First-principles data

Within OFR2, NiV [P4/mmm, tetragonal] is found to have a cell volume per atom of 11.5 Å³/atom. Within r²SCAN+rVV10, SrGeSe2 [Pmn2_1, orthorhombic] is found to have a mean Bader atomic volume of strontium of 19.0 Å3, a mean Bader atomic volume of germanium of 21.3 Å3 and a mean Bader atomic volume of selenium of 34.5 Å3. Within DFT-r2SCAN, cubic antiperovskite Sr3GeO [Pm-3m] (on the lattice of Sr3SnO) (remark: doubtful) is found to have a softest optical mode frequency at q = 0 (negative if unstable) of 29.90 cm^-1. Within r²SCAN with HSE06 band edges, H vacancy in Na2Li(NH2)3 [P42/m] (site 8k at 0.24 0.31 0.43, in equilibrium with the phases into which the crystal would decompose) is found to have a defect formation energy E^f for a mid-gap Fermi level of 1.75 eV. the Pd2Zr(1 0 1) surface [I4/mmm, tetragonal] (outermost layer Pd, subsurface Zr) was studied in DFT-r2SCAN, where its surface energy equals 1.92 J m-2. CrK2O4 [Pnma, orthorhombic] was studied in DFT-r2SCAN, where its V_zz at the Cr nucleus equals -0.71 ×10²¹ V/m², its η_Q(Cr) equals 0.53, its Cr quadrupolar coupling constant C_Q (absolute value) equals 2.56 MHz and its highest nuclear quadrupole resonance frequency of chromium equals 1.34 MHz. Experimentally, CrK2O4 (Pnma) has a field gradient asymmetry of 0.43 (for Cr, at 295 K, by nuclear magnetic resonance) and a quadrupole coupling of 1.76 MHz (for Cr, for ⁵³Cr, at 295 K, by nuclear magnetic resonance). Within r²SCAN, at 300 K with vibrations, CuAl2-type NiTa2 is found to have a r2SCAN volume at 300 K including vibrational effects of 15.55 Å³/atom. In experiments on it, the volume is 15.69 Å³/atom (diffraction). Within r²SCAN+rVV10, Au2ZnCl8 [C2/c, monoclinic] is found to have a 3d-projected electron count per Zn site in the occupied bands of 10, a Zn 3d-band center vs. VBM (occupied states) of -5.26 eV, a 5d-projected electron count per Au site in the occupied bands of 9.0, an Au 5d-band center vs. VBM (occupied states) of -3.67 eV, a 3p-projected electron count per Cl site in the occupied bands of 5.4 and a Cl 3p-band center vs. VBM (occupied states) of -1.96 eV. Within r²SCAN+rVV10, SnLaSe [I4/mmm, tetragonal] is found to have a DOS(E_F) of 0.47 per eV per atom. Within r²SCAN+rVV10, Bi2AgF12 [P-1, triclinic] is found to have a shear modulus of 9.9 GPa, an E of 26.2 GPa, a Poisson ratio of 0.32, a ρ of 5.86 g/cc, a bulk modulus (K) of 23.4 GPa and a universal anisotropy of 2.6. The (10-12) surface of NaCu2Te2 [P-3m1] was studied in r²SCAN+rVV10, where its E_vac − E_F equals 5.10 eV. Within DFT-HSE06, Sr6Ca2N4Se [R3m] (-0.8% biaxial strain in the (0001) plane) is found to have a cell volume per atom of 26.4 Å³/atom. The (103) surface of ZrCo2Si2 [I4/mmm] (ending in Co over Si) was studied in DFT-r2SCAN, where its tensile surface stress τ averaged over in-plane directions equals 0.4 N/m. Within DFT-PBEsol, YCuSrS3 [Cmcm, orthorhombic] is found to have an ε_s of 15.2. Within r²SCAN + SOC, IrScSr3O6 [R-3c, rhombohedral] is found to have a spin-splitting energy ΔE (VB) of 0.00 meV, a spin-splitting coefficient α_VB of 0.00 eV Å, a spin splitting of the conduction band of 0.00 meV and a coefficient α of the linear-in-k spin splitting in the conduction band of 0.00 eV Å. non-crystalline Hf18Ba6Al5.7Ta5.7O64.7 was studied in r²SCAN+rVV10 (remark: a learned potential made the glass), where its mass density equals 7.553 g/cc, its E equals 109.362 GPa, its average number of nearest neighbors per cation equals 6.255, its mean nearest-neighbour bond distance equals 2.214 Å and its formation energy per atom (E_form) equals -3.484 eV/atom.